| Compound | Space group | Case | Functional | Result | measured |
|---|---|---|---|---|---|
| tetragonal FeNb$_{2}$PtSn$_{2}$ | I$\bar{4}$2d, #122 | (100) plane strained biaxially by +3% | HSE06 | calculated min. direct gap 1.285 eV; energy relative to the unstrained structure 30.93 meV per atom; mean in-plane stress (negative in compression) 8.585 GPa | - |
| BeTe | F-43m | -0.8% biaxial strain in the (111) plane | PBEsol | calculated min. direct gap 3.466 eV | unstrained BeTe (F-43m): smallest direct gap 4.1 eV (298 K) |
| tetragonal CaCu$_{2}$S$_{4}$Si | I$\bar{4}$2m, #121 | in the unit cell of SrCu$_{2}$SiS$_{4}$ | r²SCAN | calculated min. direct gap 1.771 eV | - |
| trigonal Ga$_{2}$InP$_{3}$ | P3m1, #156 | (0001) plane strained biaxially by +0.8% | DD-PBE0 | calculated min. direct gap 1.441 eV | - |
| Bi4Se3O4 | Amm2 | -3.6% biaxial strain in the (010) plane | HSE06 | calculated min. direct gap 1.809 eV; energy relative to the unstrained structure 20.42 meV per atom; mean in-plane stress (negative in compression) -4.818 GPa | - |
| Mg2Si | Fm-3m | - | r²SCANh | calculated min. direct gap 2.941 eV | smallest direct gap 2.27 eV (antifluorite, E0 transition at k = 0, tentative assignment, electroreflectance) |
| stannite-type CdCu$_{2}$S$_{4}$Sn | - | - | r²SCANh | calculated min. direct gap 1.045 eV | band gap 1.38 eV (tetragonal) |
| tetragonal Ag$_{2}$MgSe$_{4}$Zr | I$\bar{4}$, #82 | (001) plane strained biaxially by +1.2% | M06-SX | calculated min. direct gap 3.433 eV; hole eff. mass (directional harmonic avg.) 1.038 mₑ | - |
| SnBr2I2 | C2/c | at 3 GPa | revPBE0 | calculated min. direct gap 3.480 eV | - |
| MgZn3S4 | P-4m2 | - | QSGW | calculated min. direct gap 4.522 eV | Zn0.75Mg0.25S (alloy, P63mc): band gap 3.95 eV (film, 300 K, optical transmission) |
| monoclinic Ag$_{2}$GeHgS$_{2}$Te$_{2}$ | C2, #5 | -1.5% axial strain in the [010] direction | r²SCAN | calculated min. direct gap 0.298 eV | - |
| rhombohedral Ba$_{3}$S$_{4}$Sr | R$\bar{3}$m, #166 | - | LAK | calculated min. direct gap 2.983 eV | - |
| B-Nb$_{2}$O$_{5}$ | C2/c, #15 | - | HSE06 | calculated min. direct gap 4.217 eV | Nb2O5 (orthorhombic, Pbam): band gap 3.5 eV |
| rhombohedral HfPtSe$_{6}$Sn | R3, #146 | nanosheet, 3-layer | HISS | calculated min. direct gap 2.140 eV | - |
| orthorhombic O$_{3}$Sn$_{2}$Zn | Pmmn, #59 | nanosheet, 2-layer | LDA | calculated min. direct gap 1.573 eV | - |
| orthorhombic Hf$_{2}$O$_{8}$TiZr | Cmmm, #65 | - | HSE06 | calculated min. direct gap 4.332 eV | - |